DFT results

We ran optPBE-vdW on Cu₃Mg₂Sb (P3̄m1, No. 164) and found that its volume per atom is 17.1 A^3/atom. When SnFeBa (Pmma, No. 51) is calculated with r2SCAN, the volume per atom is 30.1 A^3/atom. We ran HSE06 on ScInTe3 (Cmc21) and found that its volume per atom is 35.2 A^3/atom. When wurtzite CdTe (P6₃mc, No. 186) is calculated with LDA, the volume per atom is 33.2 A^3/atom. In the lab, CdTe (F-43m) shows a volume of 34.01 Å³/atom (diffraction). We ran vdW-DF-cx on ScSbTe (Pnma, No. 62) and found that its volume per atom is 24.7 A^3/atom. We ran HSE06 on HHgOF (Pmn2₁, No. 31) and found that its volume per atom is 12.6 A^3/atom. In the lab, HHgOF (P212121) shows a volume of 12.59 Å³/atom (diffraction). When HgNiF₆ (R3̄, No. 148) is calculated with PBEsol, the volume per atom is 12.8 A^3/atom. When NiLaB₂ (Amm2, No. 38) is calculated with PET-OMat-S (machine-learned potential), the volume per atom is 15.4 A^3/atom. We ran r2SCAN on Li16BeCl18 (C222) and found that its volume per atom is 20.6 A^3/atom. When SrAu2GeSn (Imm2) is calculated with HSE06, the volume per atom is 23.0 A^3/atom. We ran HSE06+D3 on FeNb2S6 (Cm) (-0.8% uniaxial strain along [010]) and found that its volume per atom is 18.0 A^3/atom. We ran BLYP on WKCs₂BrCl₅ (I4mm, No. 107) and found that its volume per atom is 33.9 A^3/atom. When ZnCu₂SiTeS₃ (Cm, No. 8) is calculated with r2SCAN, the volume per atom is 19.8 A^3/atom. We ran r²SCAN+U+rVV10 on Cs2NaVCl6 (Fm-3m) and found that its volume per atom is 27.0 A^3/atom. When it is measured, the volume is 27.72 Å³/atom (296 K, diffraction). We ran r²SCAN+rVV10 on Bi₂InPa (P4/mmm, No. 123) and found that its volume per atom is 27.1 A^3/atom. When SnHfGe₂O₈ (Cmmm, No. 65) is calculated with r2SCAN, the volume per atom is 10.8 A^3/atom.